Simulation summary

Task: estimate the r2SCAN meta-GGA result for RbLi₂AcF₆ (Fm-3m) (NM calculation).
Answer: calculated band gap 7.70 eV

Task: estimate the GGA-PBE result for BaZn (Pm-3m).
Answer: density 4.88 g/cm³, energy above competing phases -2 meV/atom, cohesive energy 1.67 eV/atom and states at Fermi level 0.74 per eV per atom

Task: estimate the an independent-particle absorption spectrum (r2SCAN+rVV10, shifted to G0W0's gap) result for aluminum oxybromide (Pmmn).
Answer: Abbe number 63.0, spread of the onset of absorption between polarisations 0.61 eV, limiting solar efficiency of a film 500 nm thick 0.0 %, absorption coefficient at 230 nm 0.00 per μm, birefringence at 230 nm 0.227 and refractive index at 230 nm 1.93

Q: What does DFT-LDA give for Cs₂CrCl₆ (I4/mmm)?
A: The depth of absorption at 30.4 nm by TDDFT is 146.2 nm, the depth of absorption at 58.4 nm by TDDFT is 9.4 nm, the reflectance at 30.4 nm by TDDFT is 0.38 %, the reflectance at 58.4 nm by TDDFT is 13.0 % and the depth of absorption at 30.4 nm over that at 58.4 nm is 15.6.

Q: What does r2SCAN+rVV10 give for TlSr₂BiS₄ (P2/c)?
A: The net magnetic moment is 0.00 μB per atom.

Task: estimate the GGA-PBEsol result for NbSiAs (P4/nmm).
Answer: lattice constant a 3.474 Å, lattice constant c 7.878 Å, density 6.841 g/cm³, mean distance to the nearest neighbour 2.594 Å, shortest distance from As to its first shell of neighbours 2.673 Å and longest distance from As to its first shell of neighbours 3.025 Å
When it is measured, a = 3.491, c = 7.899 Å (diffraction).

Q: What does r2SCAN meta-GGA give for EuNi4B (P6/mmm)?
A: The shear modulus is 70 GPa and the Young's modulus is 183 GPa.

Q: What does r2SCAN0 give for CrVO4-type indium phosphate (Cmcm)?
A: The calculated band gap is 5.86 eV.
Experiment gives it a band gap of 3.8 eV.

Q: What does a calculation of effective masses (r2SCAN on HSE06's structure, without spin-orbit coupling) give for CaThN₂ (I4₁/amd)?
A: The mean hole mass is 0.93 mₑ, the density-of-states mass of the electrons is 0.52 mₑ, the electron mass in the lightest direction is 0.31 mₑ, the electron mass in the heaviest direction is 1.50 mₑ, the electrons' distance to the next band at their edge is 2.29 eV and the density-of-states mass of the holes in r2SCAN is 4.44 mₑ.

Q: What does r2SCAN meta-GGA give for CaPtSi₃ (Cmmm)?
A: The density is 5.75 g/cm³, the energy above competing phases is 66 meV/atom, the cohesive energy is 4.98 eV/atom and the states at Fermi level is 0.30 per eV per atom.

Task: estimate the r2SCAN+rVV10 result for Mo₂Se (P4/nmm).
Answer: highest plasma frequency of any direction 5.46 eV and mean plasma frequency within the layers 5.46 eV

Task: estimate the r2SCAN+rVV10 result for CrO(OH) (P41).
Answer: density 4.13 g/cm³, energy above competing phases 148 meV/atom and cohesive energy 4.78 eV/atom
Experimentally, CrO(OH) (bracewellite, Pnma) has a density of 4.47 g/cm³ (single crystal).

Q: What does r2SCAN+rVV10 give for ScTiPt₂ (Fm-3m)?
A: The density is 12.11 g/cm³, the cohesive energy is 6.36 eV/atom and the states at Fermi level is 0.99 per eV per atom.

Task: estimate the anisotropic Eliashberg theory in r2SCAN result for YSn₂ (Cmcm).
Answer: superconducting temperature by anisotropic Eliashberg theory in r2SCAN 0.4 K

Q: What does r2SCAN+U give for Li2NiMoO4 (C2/c)?
A: The largest atomic moment is 1.66 μB, the magnetisation is 0.00 T and the lead of parallel spins over the best other order is -53 meV per magnetic atom.

Q: What does PBE+D3(BJ) give for an isolated sheet of lead iodide (180°-twisted bilayer, I-on-I stacking)?
A: The binding energy of the two layers is 0.118 J/m².

Q: What does r2SCAN meta-GGA give for BaAuGe (P6₃/mmc)?
A: The least plasma energy over polarisations is 1.55 eV, the share of sunlight that a flat surface absorbs is 49 %, the plasmonic quality −ε1/ε2 at 633 nm is 0.20, the reflectance at 633 nm is 53 %, the transmittance of daylight through a film 10 nm thick is 40 % and the contrast of the reflectance between polarisations at 633 nm is 29 points.

Task: estimate the GFN1-xTB (tight binding) result for B₂NP (P3m1).
Answer: elastic constant C13 80.10 GPa, elastic constant C33 621.4 GPa, elastic constant C44 149.1 GPa, Poisson's ratio (Hill average) 0.184, Vickers hardness (empirical estimate) 26.32 GPa and longitudinal speed of sound in a polycrystal 12.08 km/s

Q: What does PBEsol with the coupling to phonons give for Zr4BSe3 (R3m)?
A: The Sommerfeld coefficient γ is 13.00 mJ/(mol K²).

Q: What does r2SCAN meta-GGA give for Y₄Ag₄O₉ (Pm)?
A: The net magnetic moment is 0.00 μB per atom.

Task: estimate the PBE+SOC result for CaNi₂Si₂ (I4/mmm) (constrained to the LaNi₂Si₂ lattice).
Answer: calculated band gap 0.00 eV

Q: What does r2SCAN+rVV10 give for CoPdTe₄ (C2/m)?
A: The spin polarisation of the current, negative for the minority spin is 0.0 %, the Fermi velocity is 7.23 10⁵ m/s, the lowest plasma frequency of any direction is 3.26 eV, the resistivity times mean free path is 22.0 10⁻¹⁶ Ω m², the resistivity times mean free path, along the best axis is 16.8 10⁻¹⁶ Ω m² and the resistivity times mean free path, along the worst axis is 33.6 10⁻¹⁶ Ω m².

Q: What does GGA-PBE give for AlB2N2P (I-4m2) (+1.2% biaxial strain in the (001) plane)?
A: The volume is 9.6 Å³ per atom.

Q: What does r2SCAN meta-GGA give for Ga₂Si₄O₁₁ (P1)?
A: The electronic permittivity is 2.44, the lowest optical vibration at Γ is 79 cm⁻¹ and the highest vibration at Γ, with the longitudinal shift is 1263 cm⁻¹.